According to r2SCAN meta-GGA, CaCoIn [#62] has a lattice constant a of 7.213 Å, a unit-cell parameter b of 4.307 Å, a c lattice constant of 7.978 Å, a density ρ of 5.731 g/cm3, an average nearest-neighbor distance ⟨d_NN⟩ of 2.776 Å and a min. Ca–1NN distance of 3.014 Å.

According to r2SCAN meta-GGA, YPdGa [P-62m] has a lattice constant a of 7.335 Å, a c lattice constant of 3.782 Å, a density ρ of 7.492 g/cm3, an average nearest-neighbor distance ⟨d_NN⟩ of 2.770 Å, a min. Y–1NN distance of 2.916 Å and a maximum first-shell bond length around yttrium of 3.233 Å.

When CuP2 (P21/c) is measured, a = 5.8, b = 4.806, c = 7.526 Å (X-ray diffraction, on the paper's own axes). According to r2SCAN meta-GGA, CuP2 [P21/c] has a lattice constant a of 5.764 Å, a unit-cell parameter b of 4.792 Å, a c lattice constant of 7.505 Å and a lattice angle β of 112.48 deg.

Experimentally, C6H10Cl4N4Pt (P-1) has a = 7.022 Å (293 K, powder X-ray diffraction, on the paper's own axes). According to HSE06+D3, C₆H₁₀Cl₄N₄Pt [#2] (under 6 GPa) has a lattice constant a of 6.598 Å, a unit-cell parameter b of 6.513 Å, a c lattice constant of 6.852 Å, a density ρ of 3.139 g/cm3, an average nearest-neighbor distance ⟨d_NN⟩ of 1.261 Å and a min. Pt–1NN distance of 2.275 Å.

As measured, FeAl (Pm-3m) has a = 2.9 Å (CsCl type). According to r2SCAN meta-GGA, FeAl [Pm-3m] has a lattice constant a of 2.851 Å.

According to r2SCAN meta-GGA, HfAu2Zn [Fm-3m] has a lattice constant a of 6.538 Å, a density ρ of 15.16 g/cm3, an average nearest-neighbor distance ⟨d_NN⟩ of 2.831 Å and a minimum nearest-neighbour distance of 2.831 Å.

As measured, Si2U (I41/amd) has a = 3.98 Å (X-ray diffraction). According to AM05, Si₂U [#141] has a lattice constant a of 3.838 Å and a c lattice constant of 13.943 Å.

According to r2SCAN meta-GGA, Br₂CaCl₂Sr [#2] has a lattice constant a of 7.304 Å, a unit-cell parameter b of 7.324 Å, a c lattice constant of 7.906 Å, a density ρ of 3.240 g/cm3 and an average nearest-neighbor distance ⟨d_NN⟩ of 2.867 Å.

At the r2SCAN meta-GGA level, CdZnSSe [R3m] (-3% uniaxial strain along [0001]) shows a lattice constant a of 4.086 Å, a c lattice constant of 19.70 Å, a density ρ of 5.051 g/cm3, an average nearest-neighbor distance ⟨d_NN⟩ of 2.443 Å, a min. Se–1NN distance of 2.416 Å and a maximum first-shell bond length around selenium of 2.582 Å.

According to r2SCAN meta-GGA, PPbPt₅ [#123] has a lattice constant a of 3.975 Å, a c lattice constant of 7.289 Å, a density ρ of 17.50 g/cm3, an average nearest-neighbor distance ⟨d_NN⟩ of 2.541 Å, a min. P–1NN distance of 2.432 Å and a maximum first-shell bond length around phosphorus of 2.432 Å.

In the lab, SeSr (Fm-3m) shows a = 6.237 Å. According to DFT-LDA, rock-salt SeSr [#225] has a lattice constant a of 6.123 Å.

In experiments on N4Si3 (Fd-3m), a = 7.8 Å (γ, powder, X-ray diffraction). According to revPBE, gamma-N₄Si₃ [#227] has a lattice constant a of 7.819 Å.

At the r2SCAN meta-GGA level, Ba6GaBiSb [P-6] shows a lattice constant a of 9.190 Å, a c lattice constant of 5.281 Å, a density ρ of 5.263 g/cm3 and an average nearest-neighbor distance ⟨d_NN⟩ of 3.599 Å.

At the r2SCAN meta-GGA level, MnNbRu₂ [#123] shows a lattice constant a of 4.301 Å, a c lattice constant of 3.179 Å, a density ρ of 9.883 g/cm3 and an average nearest-neighbor distance ⟨d_NN⟩ of 2.674 Å.

According to r2SCAN meta-GGA, AsHfPTi [#186] has a lattice constant a of 3.641 Å, a c lattice constant of 12.19 Å, a density ρ of 7.880 g/cm3 and an average nearest-neighbor distance ⟨d_NN⟩ of 2.531 Å.

At the r2SCAN meta-GGA level, InN₂STi₄ [#187] shows a lattice constant a of 3.133 Å, a c lattice constant of 12.47 Å, a density ρ of 5.737 g/cm3 and an average nearest-neighbor distance ⟨d_NN⟩ of 2.258 Å.

According to r2SCAN meta-GGA, palladium replacing platinum (next to 8 Ag and 4 Pt) in Ag₆Pt₅ [#8] (on 1 of 15 sublattice sites) has a lattice constant a of 14.66 Å, a unit-cell parameter b of 2.798 Å, a c lattice constant of 8.689 Å, a ⟨d⟩ from the doped site to its 12 NNs of 2.837 Å and a relative change in mean atomic volume of -0.049 %.

At the r2SCAN meta-GGA level, N substituting for O (site 1 of 2) in Ni2FeTaO6 [R3] (1 in 24) shows a lattice constant a of 5.063 Å, a c lattice constant of 13.96 Å, a ⟨d⟩ from the doped site to its 4 NNs of 1.975 Å and a relative change in mean atomic volume of -0.503 %.

According to r2SCAN meta-GGA, HfRu₂Sb₂Zr [#115] (+2.4% [110] uniaxial strain) has a lattice constant a of 4.489 Å, a c lattice constant of 6.257 Å, a density ρ of 9.427 g/cm3, an average nearest-neighbor distance ⟨d_NN⟩ of 2.733 Å, a min. Hf–1NN distance of 2.728 Å and a maximum first-shell bond length around hafnium of 2.728 Å.

Measurements on Al3Zr (I4/mmm) find a = 4.014, c = 17.315 Å (powder X-ray diffraction). At the RPBE level, D023 Al₃Zr [#139] shows a lattice constant a of 4.041 Å and a c lattice constant of 17.438 Å.

According to DFT (PBEsol), AsBaHHg [#129] has a lattice constant a of 4.529 Å, a density ρ of 7.949 g/cm3, an average nearest-neighbor distance ⟨d_NN⟩ of 2.714 Å, a min. H–1NN distance of 2.614 Å and a maximum first-shell bond length around hydrogen of 2.614 Å.

Experimentally, NbSi2 (P6222) has a = 4.796 Å (hexagonal, X-ray diffraction). At the revPBE+D3 level, C40 NbSi₂ [#180] shows a lattice constant a of 4.710 Å and a c lattice constant of 6.507 Å.

Experimentally, CoGa3 (P42/mnm) has a = 6.26, c = 6.48 Å (CoGa3 type, tP16). According to AM05, CoGa₃ [#136] has a lattice constant a of 6.166 Å and a c lattice constant of 6.348 Å.

At the r2SCAN+D3(BJ) level, Ba₂BiO₈Sb₃ [#8] shows a lattice constant a of 19.71 Å, a unit-cell parameter b of 4.270 Å, a c lattice constant of 6.813 Å, a density ρ of 5.703 g/cm3, an average nearest-neighbor distance ⟨d_NN⟩ of 2.080 Å and a lattice angle β of the conventional cell of 97.20 deg.